Simulation summary

[GGA-PBEsol] LuScIn2N4 [P2/m]: transverse wave speed cT in a polycrystalline solid = 3.498 km/s, ΘD (elastic) = 500.8 K
[r²SCAN] ScMgPt5Si2 [P4/mmm]: ε2 at 0.5 eV excluding the intraband (Drude) term = 54, ε2 at 0.75 eV excluding the intraband (Drude) term = 55, ε2 at 1 eV excluding the intraband (Drude) term = 45, ε2 at 1.25 eV excluding the intraband (Drude) term = 45, ε2 at 1.5 eV excluding the intraband (Drude) term = 43, ε2 at 2 eV excluding the intraband (Drude) term = 26
[r²SCAN] NaBiCu2F8 [I422], at 300 K: Λ_median of heat-carrying phonons = 8.1 nm, median phonon group velocity (heat-carrying modes) = 2.0 km/s, median lifetime of heat-carrying phonons = 4.0 ps
[r²SCAN] CrFe4Co [P4/mmm]: density of states at the Fermi level = 0.67 per eV per atom
[r²SCAN+rVV10] RbRh4Ge3 [P4/mmm]: heat of formation = -0.43 eV per atom
[r²SCAN] La3BiO7 [Cmcm]: crystallographic density Dx = 6.96 g/cc, energy relative to competing phases = -62 meV atom⁻¹, atomisation energy per atom = 6.02 eV per atom
[r²SCAN + spin-orbit coupling] LaYCu2O2Te2 [P4mm]: σ/τ (undoped, 900 K) = 0.0023 ×10¹⁸ per Ω m s
[r²SCAN] MgRuIrSi [F-43m]: density of states at the Fermi level = 0.30 per eV per atom
[GGA-PBEsol] Ca2AgBiS4 [P2/m] (remark: doubtful): electron effective mass = 0.32 m_0
[r²SCAN+rVV10] aluminum silicon zirconium hafnium oxynitride glass (Al0.5Si0.24Zr0.14Hf0.12O1.524N0.151) (remark: a learned potential made the glass): clamped-ion relative permittivity = 3.22, ε_static = 10.1
[HSE] Ca2Ni3CuSi2 [P3m1], neutral N interstitial, 32-atom cell: density of states N(E) averaged over approximately EF ± 0.4 eV = 0.344 states/eV per atom
[r²SCAN] tetragonal CsN3 [I4/mcm]: εs = 5.7
[r²SCAN] CsTlO2 [R-3m]: nearest-neighbour bond length d(Tl–O) = 2.35 angstrom, nearest-neighbour bond length d(Cs–O) = 3.01 angstrom
[r²SCAN0] BaZnBO3F [P-6]: calculated band gap = 6.47 eV; vs experiment: optical gap = 5.56 eV (UV cut-off)
[HSE] GeTeSe [P21/m]: calculated band gap = 0.00 eV
[HSE] Li2RuIn [F-43m]: elastic stiffness c44 = 50.98 GPa, Poisson's ratio from the Hill-averaged bulk and shear moduli = 0.345
[r²SCAN+U+rVV10] Rb2MnCl5 [I4mm]: calculated band gap = 0.86 eV
[r²SCAN+rVV10] Ac2GeCl2 [P-3m1]: valence-band hole effective mass within the ab plane = 1.3 m_0, effective mass of holes in the c direction = 6.4 m_0
[r²SCAN] SrPdPtSn2 [P4/nmm]: zz component of the Sr electric-field-gradient tensor in its principal axis system = 0.46 ×10²¹ V/m², Sr-site field-gradient asymmetry parameter = 0.00, magnitude of the Sr quadrupole coupling constant = 3.37 MHz, highest NQR transition frequency for Sr = 0.562 MHz, zz component of the Pd electric-field-gradient tensor in its principal axis system = -2.08 ×10²¹ V/m², Pd-site field-gradient asymmetry parameter = 0.00
[r²SCAN] BaC [C2/m]: crystallographic density Dx = 3.57 g/cc, atomisation energy per atom = 4.91 eV per atom, density of states at the Fermi energy = 0.643 per eV per atom
[r²SCAN] Sc2Mg3Al3 [P-6m2]: number of interstitial electrons per formula unit = 0.91
[r²SCAN] MgCoB4 [Pbam]: shear modulus G = 164 GPa, elastic modulus = 391 GPa, negative ratio of transverse to axial strain = 0.19, crystallographic density Dx = 4.17 g/cc, bulk modulus −V(∂P/∂V) = 208 GPa, universal anisotropy index A^U = 0.24
[WC] RuAgCu2 [P2/m]: density of states N(E) averaged over approximately EF ± 0.2 eV = 0.450 states/eV per atom, mean magnitude of the group velocity on the Fermi surface = 4.798 10⁵ m/s
[GGA-PBEsol] TiCo4Ge3 [I4/mmm], +2.4% biaxial strain in the (001) plane: atomic volume = 12.1 Å³/atom
[r²SCAN] MgZn3O4 [P3m1]: atomic volume = 11.8 Å³/atom
[r²SCAN] WRh5 [Cmmm]: bulk modulus B0 = 290 GPa
[r²SCAN] ordered Hf0.8Ti0.2N (310) [I4/m], Hf4TiN5 termination above Hf4TiN5: displacement of surface hafnium atoms away from the middle of the slab = -0.10 angstrom, displacement of surface nitrogen atoms away from the middle of the slab = 0.06 angstrom, displacement of surface titanium atoms away from the middle of the slab = -0.22 angstrom
[r²SCAN] Mo3Ni2Pt4 [C2/m]: colour parameter L* = 84, a* (CIELAB colour) = -1, yellowness (b*) = 0.00, chroma (C*ab) = 1
[r²SCAN+rVV10] Na2LaBiTe4 [P2/m]: effective hole mass along a direction 15° from the a axis = 0.35 m_0, hole eff. mass (15° from ab-plane normal) = 0.81 m_0, hole effective mass along [010] = 1.1 m_0
[r²SCAN+rVV10] AuGeSe3 [P2_1/m]: net magnetization = 0.00 μB/atom
[r²SCAN] B6O [R-3m], O 1s core level, reference: IrO2, in space group 136: core-electron binding energy (CEBE) measured from the VB top = 532.66 eV, core-level shift (CLS) = 2.66 eV, initial-state contribution to the core-level shift = 0.41 eV, final-state contribution to the core-level shift = 2.24 eV
[r²SCAN+U+rVV10 shifted to the HSE06 gap] Mn2PdO6 [C2/m]: absorption threshold for vertical transitions at α = 1 μm⁻¹ = 3.45 eV, calculated excess of the optical onset over the energy gap = 0.34 eV, absorption threshold for vertical transitions at α = 10 μm⁻¹ = 3.64 eV, direct contribution to the absorption coefficient at 589 nm = 0.00 per μm, ideal solar conversion efficiency of a 0.5 micron thick PV cell without phonon-assisted absorption = 2.0 %